First-principles data

crystal	symmetry	case	functional	remark	result	expt.
tetragonal VWRu2	P4/mmm	-	r2SCAN meta-GGA	-	DOS(EF) (with SOC) 0.58 per eV per atom; cohesive energy with SOC 6.22 eV atom⁻¹	-
Sr2RhPtZn6	Fm-3m	-	r2SCAN meta-GGA	-	ε′(633 nm) 5.6; Im(ε) at 633 nm 9.1	-
aragonite (CaCO3)	-	-	DD-r2SCANH	-	lowest direct band-to-band transition energy minus band gap in DD-r2SCANH 0.01 eV	-
rhombohedral BiInSe2	R3m	-	r2SCAN + spin-orbit coupling	The undoped crystal's own electrons and holes change the coefficient by 10 μV/K or more up to 10¹⁸ per cm³ at 300 K, up to 10¹⁹ at 600 K and up to 10²⁰ at 900 K, and the second set's often at heavier doping and lower temperature too. Those values hang on the gap, and on giving electrons and holes the same relaxation time. r2SCAN usually makes a gap too narrow. HSE06 gives these bands a gap of 0.20 eV	ni at room temperature 1e+17 cm⁻³; ni at 600 K 3e+18 cm⁻³; ni at 900 K 1.6e+19 cm⁻³	-
monoclinic SrCa2Si6	C2/m	-	r2SCAN meta-GGA	-	stiffness matrix element C44 66.0 GPa; stiffness matrix element C55 47.4 GPa; stiffness matrix element C66 25.9 GPa; stiffness matrix element C15 28.5 GPa; stiffness matrix element C25 2.1 GPa; stiffness matrix element C35 9.7 GPa	-
hexagonal NiNbP2	P63/mmc	-	vdW-DF2	-	mean density of states in a window of roughly ±0.2 eV centred on EF 0.426 states/eV per atom	-
cubic Ba	Im-3m	-	PBE+D3	-	effective isotropic shear modulus μ 6.16 GPa; polycrystalline Young's modulus E 15.1 GPa; aggregate Poisson's ratio 0.223; stiffness matrix element C11 12.4 GPa; stiffness matrix element C12 7.4 GPa; stiffness matrix element C13 7.4 GPa	shear modulus 4.84 GPa, Young's modulus 12.4 GPa (BCC, 298 K), Poisson's ratio 0.28 (bcc, polycrystal, derived from measured elastic moduli), C11 12.6 GPa (single crystal), C12 8 GPa (single crystal)
monoclinic Bi2W3O10(TeO3)2	C2/c	-	r2SCAN meta-GGA	-	Bi a-axis RMS displacement at 298 K 0.091 Å; Bi rms displacement from equilibrium along b, ⟨u_b²⟩^(1/2), at 298 K 0.097 Å; rms vibrational amplitude of bismuth in the c direction at 298 K 0.085 Å; W a-axis RMS displacement at 298 K 0.076 Å; W rms displacement from equilibrium along b, ⟨u_b²⟩^(1/2), at 298 K 0.067 Å; rms vibrational amplitude of tungsten in the c direction at 298 K 0.074 Å	-
CaPu2I6	C2/m	-	r2SCAN+rVV10	-	DOS(EF) (with SOC) 0.56 per eV per atom	-
orthorhombic CuScHfS4	Imma	Al_Hf, Δμ at the growth limit of lowest defect ΔHf	r2SCAN with HSE06 band edges	-	E_form (EF at midgap) 0.62 eV	-
P63mc CdSe(10-10) on C2/m MgV2O6(10-1)	-	-	r2SCAN+rVV10 with HSE06 band edges	-	valence band offset Ev(CdSe) − Ev(MgV2O6) 2.90 eV; conduction band offset Ec(CdSe) − Ec(MgV2O6) 0.38 eV	-
TiRuO4	P21/c	(001) surface, 9.7 Å film	MACE-MPA-0 (machine-learned potential)	-	surface energy σ 1.05 J m⁻²	-
orthorhombic ZnPt2O5	Pmn21	temperature: 300	r2SCAN meta-GGA	-	c-axis phonon thermal conductivity κph at room temperature (Boltzmann transport equation, r²SCAN meta-GGA) 18.43 W m-1 K-1	-
CsMnScS3	Cmcm	-	HSE06 hybrid DFT	-	theoretical Eg^dir 2.79 eV	-
orthorhombic Mg2Pt2Ga	Immm	-	PET-MAD-S 1.6 (machine-learned potential)	-	bulk modulus 102 GPa	-
cubic Rb2RuI6	Fm-3m	(111) face, film 6.4 angstroms in thickness	r2SCAN meta-GGA	doubtful	work function φ 5.47 eV	-
trigonal BaHfV2O8	P-3m1	-	HISS+SOC	-	theoretical min. direct gap 5.573 eV	-
InCl3	-	ultrathin sheet	DFT-LDA	doubtful	directionally averaged hole effective mass (harmonic mean) 1.302 m_e	-
NiAl (110)/rock salt-structured NaCl (001)	-	-	r2SCAN+rVV10	this method failed a lab check: a work of adhesion's change between two substrates	interfacial cleavage energy 0.27 J m⁻²; work of adhesion (limited to the metal's work of cohesion) 0.27 J m⁻²; Young's contact angle 150 °	-
monoclinic Ta3NbC	C2/m	(110) face, film 6.3 angstroms in thickness	HSE06 hybrid DFT	-	theoretical bandgap energy 0.00 eV	-
monoclinic MnS6F2	C2/m	-3.6% (010) biaxial strain	rev-vdW-DF2	-	theoretical bandgap energy 0.71 eV	-
HfN (100)/Ca2ZnN2 (001)	-	-	r2SCAN+rVV10	this method failed a lab check: work of separation	work of separation (WoS) 1.10 J m⁻²	-
rhombohedral MgAl2B2O7	R32	-	DFT (PBEsol)	-	softest optical mode frequency at q = 0 (negative if unstable) 54.12 cm-1; ⟨ε∞⟩ 2.530; average κL at room temperature 6.169 W m-1 K-1; κL perpendicular to c at room temperature 5.777 W m-1 K-1; lattice thermal conductivity in the c direction at room temperature 6.952 W m-1 K-1; direction-averaged lattice contribution to the thermal conductivity at room temperature with every element isotopically pure 6.191 W m-1 K-1	-
rhombohedral HgZnSeS	R3m	electron carriers	HSE06 + spin-orbit coupling	-	peak relaxation-time-normalized power factor at room temperature 1.3 ×10¹⁰ W/(m K² s); peak relaxation-time-normalized power factor at 600 K 3.5 ×10¹⁰ W/(m K² s); peak relaxation-time-normalized power factor at 900 K 6.3 ×10¹⁰ W/(m K² s)	-
tetragonal MnPt5Cu2	I4/mmm	-	r2SCAN meta-GGA	-	unscreened Drude plasma energy 4.63 eV; minimum Drude plasma frequency over polarization directions 3.91 eV; lowest-energy plasmon 22.86 eV; plasmonic quality factor −ε1/ε2 at 633 nm 0.48; absorptance averaged over the solar spectrum in the opaque limit 32 %; visible transmittance T_vis at a film thickness of 10 nm 19 %	-
monoclinic LiSO3F	C2/m	-	CHGNet 0.3.0+D3(BJ) (machine-learned potential)	-	mean atomic volume 12.2 Å3/atom	volume 13.50 Å³/atom (diffraction)
trigonal InGaSe2	P3m1	-	PBEsol+D3(BJ)	-	CBM effective mass 0.09 m_e	-
rhombohedral MgCu4P2	R-3m	-	r2SCAN meta-GGA	-	total magnetic moment per atom 0.00 μB/atom	-
tetragonal BaSrTi2O6	P4/mmm	-	HSE06 hybrid DFT	-	theoretical Eg^dir 3.52 eV; theoretical density 5.68 g/cm3; formation energy with respect to competing phases 6 meV per atom	BaSrTi2O6 (alloy, Pm-3m): smallest direct gap 3.96 eV (film, optical transmittance)
Fm-3m RbF(100) on P63/mmc Al5C3N(0001)	-	-	r2SCAN+rVV10	-	work of separation (WoS) 0.50 J m⁻²; shortest film–substrate distance 1.92 Å; interfacial dipole -3.73 eV	-
monoclinic HfZrO4 (001)/ZrN (100)	-	-	r2SCAN+rVV10	carriers leaked into the film; an idealized interface; this method failed its lab check	static (relaxed-ion) inverse interfacial capacitance -0.1 m²/F; additional equivalent oxide thickness (EOT) including ionic relaxation 0.0 Å	-
monoclinic GeSi2O6	C2/c	Vac_O, Wyckoff position 8f (0.11, 0.12, 0.55)	r2SCAN with HSE06 band edges	further charges may be stable	(2+/0) level relative to the valence band maximum 2.30 eV; (2+/0) level's depth below the conduction band minimum 4.33 eV	-